Calculated properties

r2SCAN meta-GGA run on BaPtGe in P213, cubic finished: average volume per atom = 26.1 Å³/atom; vs expt.: volume 25.59 Å³/atom (diffraction)
VASP (PBEsol with hybrid band edges) run on zinc-doped GaP with a dopant concentration of 10^19.7 cm⁻³, grown at 600 °C and anion share 0.6 finished: log10 hole carrier concentration (cm-3) = 18.49, log10 of the number of compensating elementary charges per cm³ = 19.2, dopant supersaturation = 0.160 eV
PBE+D3(BJ) run on MoWS4 in Cm, monoclinic, ultrathin sheet, 2 layers finished: cleaving energy = 0.57 J m-2
rev-vdW-DF2 run on Hf2TiN3 in Immm, orthorhombic, (001) slab, 18.7 Å film (remark: doubtful: it includes the strain energy of another functional's geometry) finished: surface energy = 3.24 J m-2
r2SCAN meta-GGA run on InGaAl2N4 in I-4 (remark: doubtful) finished: direction-averaged hole mass mh (harmonic mean) = 0.552 m_e
DFT-LDA run on SnGe3S2Se2 in Pm, monoclinic, ultrathin sheet, 2 layers (remark: doubtful) finished: surface ionization potential (IP) = 5.12 eV
DFT (PBEsol) run on AlB2-type TiB2 in P6/mmm, at 5 GPa finished: K0 = 284 GPa; vs expt.: TiB2 (P6/mmm) at ambient pressure: bulk modulus 244 GPa
DFT (PBEsol) run on HfSiC2 in P-4m2, +1.5% biaxial strain in the (001) plane finished: K0 = 165 GPa
WC run on Zr3V in Fm-3m (remark: doubtful: it includes the strain energy of another functional's geometry) finished: alloy formation energy referenced to the Im-3m phases of vanadium and zirconium = 124.1 meV per atom
DFT (PBEsol) run on zincblende BP in F-43m, cubic, +0.8% uniaxial strain along [001] finished: volumetric mass density = 2.989 g/cc, mean NN distance = 1.961 Å, minimum first-shell distance around P = 1.961 Å, longest P–neighbour distance in the first coordination sphere = 1.961 Å, mean strain normal to the load axis = -0.147 %; vs expt.: unstrained BP (sphalerite, F-43m): density 2.97 g/cm³ (theoretical (X-ray) density)
a study of an altermagnet's splitting in HSE06 (with r2SCAN+U's k-mesh correction) run on FeCrF7 in Imma finished: mean AM spin splitting at the HSE06 level = 0.028 eV
HSE06 hybrid DFT run on K3VO4 in Pmn21, orthorhombic finished: calculated electronic band gap = 5.55 eV
DFT (PBEsol) run on Pb2Si in Fm-3m finished: average volume per atom = 28.3 Å³/atom
DFT (PBEsol) run on Al2PAs in Cm, monoclinic, (010) slab, 17.9 Å film (remark: doubtful: it includes the strain energy of another functional's geometry) finished: surface energy = 0.90 J m-2
MACE-MPA-0 (machine-learned potential) run on Ta10Ge3Si3 in Fmm2 finished: formation enthalpy = -0.47 eV per atom
DFT (PBE) run on ZrSiO4 in P63mc, hexagonal finished: average volume per atom = 23.8 Å³/atom; vs expt.: ZrSiO4 (I41/amd): volume 10.86 Å³/atom (diffraction)
Our DFT code and PySCF (periodic CASCI) run on Rb2NaGaF6 doped with trivalent chromium finished: ⁴A_2g → ²E_g excitation energy = 1.954 eV, Stokes shift energy of the ⁴T_2 level = 0.412 eV, Eem = 1.412 eV
Our DFT code (LDA) run on ⅔ CH3 + ⅓ SiH3 on Si(111) at +1.2% strain finished: E_grafting = 0.125 eV per site, ionization potential (IP) = 4.30 eV
r2SCAN+rVV10 run on Rb2AgAs in Cmcm, orthorhombic finished: volumetric mass density = 4.58 g/cc, E_compound − E_competing phases = -34 meV per atom, cohesive energy Ec = 2.44 eV per atom
r2SCAN meta-GGA run on LiDyO2 in Pnma, orthorhombic (remark: 4f moments left out) finished: magnetic moment per atom = 0.00 μ_B/atom
r2SCAN+rVV10 run on Cs2Hg3Po4 in C222, orthorhombic finished: magnetic moment per atom = 0.00 μ_B/atom
MACE-MPA-0 (machine-learned potential) run on zinc-blende ZnSe in F-43m, -1% uniaxial strain along [111] finished: average volume per atom = 23.6 Å³/atom; vs expt.: unstrained ZnSe (F-43m): volume 22.76 Å³/atom (diffraction)
PBE+U run on MnO in P42/mnm finished: highest magnetic moment on any atom = 4.03 μ_B, magnetization = 0.00 T, FM stabilisation energy against the most favourable competing order = -105 meV per magnetic atom; vs expt.: MnO (Fm-3m): ordered moment 5 μB (for Mn, neutron diffraction)
DFT (PBE) run on Ba2ZnGaH9 in R3, rhombohedral finished: calculated electronic band gap = 2.42 eV
DFT (PBEsol) run on HfTi3N2 in Amm2, orthorhombic, (010) slab, 6.9 Å film finished: DOS within ~0.2 eV of EF = 0.840 states/eV per atom
Boltzmann equation in PET-MAD, on a structure that the potential relaxed and DFT didn't run on Y3ScO6 in Ia-3, temperature: 300 finished: average phonon thermal conductivity at 300 K from Boltzmann transport with an ML potential = 8.03 W/m-K, lattice thermal conductivity (LTC) along the highest-LTC direction, MLFF-based BTE, 300 K = 8.03 W/m-K, LTC in the most thermally resistive direction at 300 K from the phonon Boltzmann equation with MLIP force constants = 8.03 W/m-K, κL anisotropy (max/min) at 300 K from the phonon BTE with an ML potential = 1.00, directionally averaged lattice thermal conductivity κL of the isotopically pure crystal at 300 K from the phonon BTE with an ML potential = 8.03 W/m-K, average fractional linewidth Γ/ω at T = 300 K from the phonon BTE with an ML potential = 1.8 %
DFT (PBE) run on CaPd2Ga2 in I4/mmm, tetragonal, wavelength: 633, thickness: 10 finished: lowest of the three principal plasma energies = 4.86 eV, R at 633 nm = 74 %, Q_LSP (−ε′/ε″) at 633 nm = 1.36, L* value = 85, CIE a* = 1, b* (yellowness/blueness) = 18
DFT (PBE) run on NaH in Fm-3m finished: K0 = 23 GPa; vs expt.: bulk modulus 19.4 GPa (powder, high-pressure X-ray diffraction)
r2SCAN meta-GGA run on Sm30O44(O2) in Cm, monoclinic finished: average volume per atom = 14.9 Å³/atom
r2SCAN+rVV10 run on PbSnSSe in R3m, rhombohedral, (11-20) slab, 4.3 Å film finished: calculated electronic band gap = 1.62 eV
Boltzmann equation in PET-OMAD, on a structure that the potential relaxed and DFT didn't run on InRhO3 in R3c, rhombohedral, temperature: 300 finished: wave-like tunneling fraction of κL at 300 K from the Boltzmann transport equation with a machine learning potential = 1 %, four-phonon scattering rate normalized to the total rate for heat-carrying phonons at 300 K (BTE with MLP force constants) = 4 %, Λ50 at 300 K (phonon BTE, MLIP) = 68.3 nm
PBEsol with the coupling to phonons run on Re2AlSi in P4mm, tetragonal finished: Sommerfeld coefficient = 5.59 mJ/(mol K²)